Within r2SCAN+rVV10, antifluorite Rb2Se (Fm-3m) is found to have a root-mean-square displacement of Rb along one axis at 0 K of 0.057 Å and a root-mean-square displacement of Se along one axis at 0 K of 0.053 Å.

Within r2SCAN+rVV10, KScTeSe (R3m) is found to have a theoretical band-gap energy of 1.14 eV.

SnRuTaLi (F-43m) was studied in LDA, where its theoretical direct band gap equals 1.503 eV.

SnRb2Cl6 (P-3m1) was studied in PBEsol, where its lowest optical-branch frequency at the BZ center (negative for an imaginary mode) equals 27.87 1/cm, its average ε∞ equals 2.955, its isotropically averaged refractive index n(λ → ∞) equals 1.719 and its birefringence Δn (ne − no) equals -0.076. Experiment gives SnRb2Cl6 (Fm-3m) a refractive index of 1.665 (powder, at 589 nm, grain immersion in white light).

Mo2Ti3Sc5B14C3 (P3m1) was studied in r2SCAN, where its rigidity modulus equals 212 GPa and its modulus of elasticity equals 488 GPa.

Within RPA@r2SCAN, SnSe (F-43m) (remark: doubtful: it includes the strain energy of another functional's geometry) is found to have an E − E(I4/mmm) of 341.5 meV atom⁻¹.

Within r2SCAN, Pt2NiB (Pnma) is found to have an E_coh (SOC) of 5.46 eV per atom.

Within r2SCAN, Nb3MnSe6 (P6322) is found to have a mean atomic volume of 21.0 A^3/atom.

ScNH3Cl3 (P-1) was studied in r2SCAN+rVV10, where its B/G ratio equals 2.48, its longitudinal sound velocity equals 3.48 km/s, its S-wave velocity VS equals 1.78 km/s, its vm equals 2.00 km/s, its Debye temperature equals 233 K and its κ_min equals 0.60 W m-1 K-1.

Within mBJ, Rb2LaInO4 (P2/m) (on the lattice of Rb2LaYO4) is found to have an average electron effective mass of 0.47 m_0.

Within HSE06, BiEu2Sb2 (Immm) is found to have a lowest optical-branch frequency at the BZ center (negative for an imaginary mode) of 46.81 1/cm.

CeCs2Br6 (P-3m1) was studied in PBEsol, where its mean atomic volume equals 36.5 A^3/atom.

Within r2SCAN+rVV10 with HSE06 band edges, interstitial Cd in wurtzite CdTe (P63mc) (remark: further charges may be stable) is found to have a N_unpaired (q = +2) of 0.00, a N_unpaired (q = +1) of 1 and a N_unpaired (q = 0) of 0.00.

ScZnRbBr6 (P312) was studied in r2SCAN+rVV10, where its hull distance equals 52 meV atom⁻¹, its atomization energy per atom equals 3.36 eV per atom and its density equals 3.73 g/cc.

Mg6Sc2Y (0001) (P6/mmm) (terminated by YSc2 over 6 Mg) was studied in r2SCAN, where its WF equals 2.69 eV.

Within MGGAC, Sn2Cd2P3Sb (C2) is found to have a theoretical band-gap energy of 1.13 eV.